Calculated properties

Formula; Space group; Case; experiment; Theory; Remark; Result
wurtzite GaN; P63mc; La on Ga's site; -; r2SCAN with HSE06 band edges; -; "zero-phonon line for electron capture in charge state +1 2.86 eV; reorganisation energy λ for electron capture by a centre of charge +1 0.48 eV; average vibrational quantum for electron capture by a centre of charge +1 48 meV; HR factor S, lower limit (e⁻ capture, charge state +1) 10.2; classical electron capture barrier ΔEb (initial charge +1) 2.92 eV; photoluminescence peak energy for radiative recombination of a conduction-band electron with the defect in charge state +1 2.38 eV"
AsCoCr; P6̄2m; -; -; DFT-r2SCAN; -; "abs. cross section per particle volume (small sphere in water, 400–700 nm) 12 μm²/μm³; abs. cross section per particle volume (small sphere in water, 700–1350 nm) 4.7 μm²/μm³"
NiO₁₂Pu₃Rb₂; R3̄m; -; -; DFT-r2SCAN; -; formation energy from the elements -2.29 eV per atom
CuPdSi₂Sr; I4̄m2; -; -; DFT-r2SCAN; -; "Sr 4d projected DOS at the Fermi level (states/eV per Sr atom) 0.43; Pd 4d projected DOS at the Fermi level (states/eV per Pd atom) 0.31; Cu 3d projected DOS at the Fermi level (states/eV per Cu atom) 0.15; Si 3p projected DOS at the Fermi level (states/eV per Si atom) 0.46"
AlFeMn; P4/nmm; -; -; DFT-r2SCAN; -; "reflectance at 450 nm 49 %; reflectance at 550 nm 52 %; reflectance at 633 nm 58 %; reflectance at 650 nm 58 %"
Cu₂SrZn₃; P6/mmm; -; -; DFT-r2SCAN; -; formation energy from the elements -0.18 eV per atom
CaFe₁₄Mn₂O₂₄; Cm; -; -; r2SCAN+U; -; "density 4.70 g cm⁻³; E_compound − E_competing phases 56 meV atom⁻¹"
BrI₂Rb₃; P3̄m1; -; -; r2SCAN+rVV10 shifted to the HSE06 gap; -; "n∞ 1.67; electronic dielectric constant 2.80; 589 nm refractive index 1.70; long-wavelength birefringence 0.003; birefringence Δn at 589 nm 0.003; constringence 30"
CdTi₃; P6₃/mmc; -; -; DFT-HSE06; -; volume 17.7 Å³/atom
Hf2NbGa2; P4/mbm; -; -; DFT-r2SCAN; metallic, and in good metals electrons carry most of the heat; "B/G 1.50; longitudinal wave velocity 4.90 km s⁻¹; S-wave velocity VS 2.91 km s⁻¹; mean sound velocity vm 3.22 km s⁻¹; characteristic Debye temperature Θ 364 K; κ_min 0.86 W m-1 K-1"
SnF4; I4/mmm; holes; -; HSE06 + SOC; -; "largest ratio of power factor to scattering time at room temperature 27 ×10¹⁰ W/(m K² s); largest ratio of power factor to scattering time at 600 K 46 ×10¹⁰ W/(m K² s); largest ratio of power factor to scattering time at 900 K 52 ×10¹⁰ W/(m K² s)"
MnAsO₄ (manganese(III) arsenate); Pnc2; -; -; r2SCAN+U; -; "effective hole mass parallel to b 5.2 mₑ; mh* along c 6.5 mₑ; m*h,a 7.2 mₑ"
ClHPaSe; R3m; -; -; r2SCAN+rVV10; -; theoretical bandgap energy 0.00 eV
Ba₃O₉Y₄; R3; +2% isotropic strain within the (101̄0) plane; unstrained Ba3O9Y4 (R3): band gap 5.59 eV (powder, diffuse reflectance); DFT-HSE06; -; theoretical bandgap energy 4.85 eV
O₆RhScSr₃; R3̄c; In substitutional on Sr, site fraction 1/12; -; DFT-PBEsol; -; energy of substitution 4.96 eV
TiNiAs; P63/mmc; -; -; HSE12s; -; lowest ω_opt(Γ) (< 0 if imaginary) -152.8 cm⁻¹